Computed values

C10H6Tl2F4N4 [C2/m] (at 4 GPa) was studied in rVV10, where its computed smallest direct gap equals 1.307 eV.

MgVB3 [Cmcm] was studied in r²SCAN, where its quadrupole coupling size (V) equals 3.66 MHz and its highest NQR line (V) equals 0.728 MHz.

Within r2SCAN+D3(BJ)-ATM+SOC, a neutral missing Ag atom in HfPd2Ag [P4/mmm] (32-atom cell) is found to have a density of states within about 0.4 eV of the Fermi level of 0.343 states/eV per atom.

LN-type zinc metatitanate was studied in HSE06, where its volume equals 10 Å³ per atom.

Within r2SCAN+rVV10, C7H6ClN5Zn [P21/c] is found to have a computed band gap of 4.2 eV.

Within PBEsol, Reuss's bound at 300 K, on the crystal relaxed again in that, Mn3Sn [P63/mmc] is found to have a bulk modulus of 125 GPa. Measurements on it find a bulk modulus of 64.5 GPa (hexagonal kagome, antiferromagnetic, single crystal, 300 K, resonant ultrasound spectroscopy).

Sr2Mg6Si3 [P-62m] was studied in r²SCAN, where its elastic constant (C11) equals 88.9 GPa, its elastic constant (C12) equals 29.2 GPa, its elastic constant (C13) equals 17.4 GPa, its elastic constant (C33) equals 102 GPa and its elastic constant (C44) equals 28.8 GPa.

Within r2SCAN+U, MnScO3 [P21/c] is found to have a magnetic moment of 0.8 μB per atom.

Sn2BiScSe2S3 [Cm] (+2.4% biaxial strain in the (001) plane) was studied in r²SCAN, where its hole mass (harmonic mean over directions) equals 0.370 m_e, its energy relative to the unstrained cell equals 7.986 meV/atom and its mean in-plane stress, positive in tension equals 1.956 GPa.

Within r²SCAN, B3N2As [I-4m2] is found to have a computed band gap of 1.2 eV.

F vacancy in SbO2F [Cc] was studied in DD-RSH-CAM (remark: further charges may be stable), where its transition level above valence band (+1/0) equals 4.23 eV, its transition level above valence band (0/-1) equals 4.70 eV and its transition level below conduction band (0/-1) equals 0.24 eV.

Within r2SCAN+rVV10, BaBeBr4 [Pnna] is found to have a quadrupole coupling size (Be) of 0.069 MHz and a highest NQR line (Be) of 0.036 MHz.